DFT results

C15 LaRu2 in Fd-3m was studied in vdW-DF-cx, where its formation energy from the elements equals -0.1 eV atom⁻¹.
Ni6O8Si in Fm-3m (temperature: 300) was studied in Boltzmann equation in r2SCAN+U (remark: without scattering by spins), where its Tr(κph)/3 at room temperature from the phonon Boltzmann equation at the r2SCAN+U level equals 16.29 W/(m·K), its r2SCAN+U phonon thermal conductivity at room temperature in the direction of poorest heat conduction equals 16.3 W/(m·K) and its ratio of maximum to minimum directional lattice thermal conductivity at room temperature from the Boltzmann transport equation with r2SCAN+U equals 1.00.
Sr migration by the vacancy mechanism in SrCuO2 in Cmcm (charge: 2, path: the easiest that leads in all three directions) was studied in r2SCAN on a learned potential's paths, where its energy barrier for 3D migration equals 3.47 eV.
Within r2SCAN+rVV10 with HSE06 band edges, rhombohedral RbNdSe2(10-14) on top of rhombohedral alumina(11-23) (remark: 4f levels left out) is found to have a VBO (RbNdSe2 relative to Al2O3) of 2.32 eV and a CBO (RbNdSe2 relative to Al2O3) of -3.37 eV.
Within r2SCAN+rVV10 with HSE06 band edges, monoclinic Ga4GeO8(001) on top of tetragonal Ba2ZnN2(001) is found to have a VBO (Ga4GeO8 relative to Ba2ZnN2) of -4.45 eV and a CBO (Ga4GeO8 relative to Ba2ZnN2) of -1.39 eV.
CoRh2O4 in Fd-3m was studied in r2SCAN+U, where its Néel temperature TN equals 20 K, its T_ord (mean field) equals 28 K, its Weiss temperature equals -19 K, its energy span of the magnon dispersion equals 5.1 meV and its largest spin-wave velocity equals 1.6 km/s. In experiments on it, the Néel temperature is 27 K, the Curie-Weiss temperature is -31 K (spinel) and the highest magnon energy is 3.8 meV (roughly, at 4 K, by inelastic neutron scattering, on a powder).
Sr(NH2)2 in P21/c was studied in r²SCAN, where its formation energy from the elements equals -0.6 eV atom⁻¹. Measurements on Sr(NH2)2 (I41/amd) find a formation enthalpy of -83.2 kcal/mol (298 K).
Within r²SCAN, PbCrO4 (lead chromate) in P21/c is found to have a static k value of 26. Experiment gives it a static permittivity of 9.6 (crocoite).
Within r2SCAN + SOC, electrons in the conduction band of Mg2OSe in Pmmn is found to have a maximum power factor divided by relaxation time at room temperature with a Seebeck coefficient magnitude of at least 100 μV/K of 3.5 ×10¹⁰ W/(m K² s), a maximum power factor divided by relaxation time at 600 K with a Seebeck coefficient magnitude of at least 100 μV/K of 22 ×10¹⁰ W/(m K² s) and a maximum power factor divided by relaxation time at 900 K with a Seebeck coefficient magnitude of at least 100 μV/K of 51 ×10¹⁰ W/(m K² s).
Be3Mg2S2Se3 in R3m was studied in r²SCAN (remark: without LO-TO splitting), where its top zone-centre optical mode equals 608 cm⁻¹.
Within r²SCAN, Co4FeHf5 in P4/mmm is found to have a density of states at the Fermi level of 0.41 per eV per atom.
Within SOGGA, Mn3Ni6PdPt2 in C2/m is found to have an atomic volume of 12 Å³ per atom.
Co6PdPt in Fm-3m (double counting: fixed, bands: r2scan, kelvin: 600) was studied in r2SCAN+DMFT at 600 K with a fixed double counting, where its magnetic-ion contribution to the states at the poorer edge of the DMFT gap (0 if there is no gap or a wide band sets it) equals 0.00 %.
CuNiPd2 in P4/mmm was studied in r2SCAN + SOC, where its μ₀M_spin equals 0.31 T.
Ga4Ir3PtSr2 in P-4m2 was studied in r²SCAN, where its density of states at the Fermi level equals 0.37 per eV per atom.
P-type carriers in Ba6S3Se2Te in C2/m was studied in r2SCAN + SOC, where its Seebeck coefficient at room temperature and a carrier concentration of 1e+18 cm⁻³ equals 488 uV/K, its Seebeck coefficient at room temperature and a carrier concentration of 1e+19 cm⁻³ equals 292 uV/K, its Seebeck coefficient at room temperature and a carrier concentration of 1e+20 cm⁻³ equals 116 uV/K and its Seebeck coefficient at room temperature and a carrier concentration of 1e+21 cm⁻³ equals 27 uV/K.
F6RhRu in R-3 (T = 600 K) was studied in r²SCAN, where its κL along a in a single 100 nm grain equals 6.1 W/(m·K), its phonon thermal conductivity in the b direction inside one 100 nm grain equals 6.1 W/(m·K) and its c-axis lattice thermal conductivity of a single 100 nm grain equals 9.1 W/(m·K).
Within HSE, the (1 1 0) surface plane of ZrO2 (zirconia) in Pca21 (terminated by 2 O over O, from the bulk band edges) is found to have a surface ionization potential (IP) of 6.9 eV.
Al2LaPt2Sc in P-3m1 (at 4 GPa) was studied in MACE-MPA-0 (machine-learned potential), where its softest optical mode frequency at q = 0 (negative if unstable) equals 68.85 cm⁻¹.
Ga2IrLaRh in I-4m2 was studied in r²SCAN, where its unscreened free-electron (Drude) plasma energy equals 4.41 eV, its minimum Drude plasma frequency over polarization directions equals 3.43 eV, its lowest plasmon energy equals 6.34 eV, its solar absorptance αs (opaque) equals 43 %, its visible light transmittance of a 10 nm film equals 24 % and its hyperbolic bandwidth equals 0.00 eV.
HRbTe in Amm2 was studied in r2SCAN+rVV10, where its conduction-band effective mass equals 0.25 mₑ.
Within HSE, CrO6OsPb in P312 is found to have a calculated minimum direct band gap of 0.74 eV.
NiSe2Te in P21 was studied in r2SCAN+rVV10, where its calculated energy gap equals 0.5 eV.
BeP2Si in Pna21 was studied in r²SCAN, where its clamped-ion dielectric permittivity ε(∞) equals 8.71, its lowest Γ-point optical vibrational wavenumber equals 138 cm⁻¹, its max. Gamma-point phonon frequency (incl. LO/TO splitting) equals 609 cm⁻¹ and its average frequency of the IR-active modes equals 452 cm⁻¹.
Within r²SCAN, Cl3Gd3O6W in P63/m (T = 300 K) is found to have a Λ_median of heat-carrying phonons of 19 nm, a thermal-conductivity-weighted median phonon group velocity of 2.5 km/s and a κ-weighted median phonon relaxation time of 7.1 ps.
Within r²SCAN, Ga2Si2Sr3 in Immm is found to have a mean E_vac for a set of vacancies of 1.61 eV.
Within r²SCAN, Pd4SrTe2 in P42/mnm is found to have a reflectance at 450 nm of 45 %, a reflectance at 550 nm of 46 %, a reflectance at 633 nm of 50 % and a reflectance at 650 nm of 50 %.
Within r2SCAN+rVV10 with HSE06 band edges, a lead self-interstitial (Pb(i)) in beta-lead(II) oxide in Pbcm (remark: further charges may be stable) is found to have a zero-phonon transition energy for hole capture by the q = +1 defect of 2.06 eV, a reorganisation energy λ for hole capture by a centre of charge +1 of 0.52 eV, an emission maximum assuming radiative hole capture by a center of charge +1 of 1.54 eV and a FWHM at room temperature of the luminescence from hole capture by a centre of charge +1 of 0.41 eV.
RbSn3Zn(1 0 1) in Cmcm was studied in r²SCAN, where its work function Φ equals 3.5 eV.
Within SCAN+rVV10, RuCo2Ni2 in R-3m (+0.8% biaxial strain in the (0001) plane) is found to have a near-Fermi-level density of states (DOS, window half-width ≈ 0.2 eV) of 1.120 states/eV per atom, a spin polarisation near the Fermi level of -41.64 % and a maximum atom-resolved spin moment of 1.925 μB.
The (1 0 3) surface plane of Ta2B (ditantalum boride) in I4/mcm was studied in r²SCAN, where its work function Φ equals 4.0 eV.
Cl6Cu2HgK2 in C2/m was studied in r2SCAN+rVV10 shifted to the HSE06 gap, where its calculated E_onset − Eg equals 0.23 eV, its photon energy at which the direct absorption coefficient reaches 10 μm⁻¹ equals 2.48 eV, its absorption coefficient at 589 nm from direct transitions equals 3.4 per μm and its theoretical maximum power conversion efficiency of a 0.5 μm thick solar cell from direct absorption equals 20.4 %.